Calculated properties

Within HSE06, ordered InSb<sub>0.25</sub>As<sub>0.75</sub> [No. 215] is found to have a computed direct gap E<sub>g</sub>^dir of 0.21 eV and a computed E<sub>gap</sub> with SO coupling of 0.00 eV.
Within HSE06, ScNbIr₂Sb₂ [#31] is found to have a computed direct gap E<sub>g</sub>^dir of 1.46 eV, a computed E<sub>gap</sub> with SO coupling of 0.93 eV and a computed lowest direct energy gap with spin–orbit effects of 1.38 eV.
CuSCN [No. 61] was studied in vdW-DF3-opt2, where its computed direct gap E<sub>g</sub>^dir equals 2.30 eV. In experiments on CuSCN (rhombohedral beta-CuSCN, R3m), the smallest direct gap is 3.84 eV (film, UV-vis absorption).
pyrochlore-type La<sub>2</sub>Zr<sub>2</sub>O<sub>7</sub> was studied in GW (G₀W₀@r2SCAN), where its computed direct gap E<sub>g</sub>^dir equals 6.05 eV, its Z factor at the valence band edge equals 0.77, its quasiparticle weight at the conduction band minimum equals 0.81, its computed E<sub>gap</sub> with SO coupling equals 6.02 eV and its computed lowest direct energy gap with spin–orbit effects equals 6.02 eV.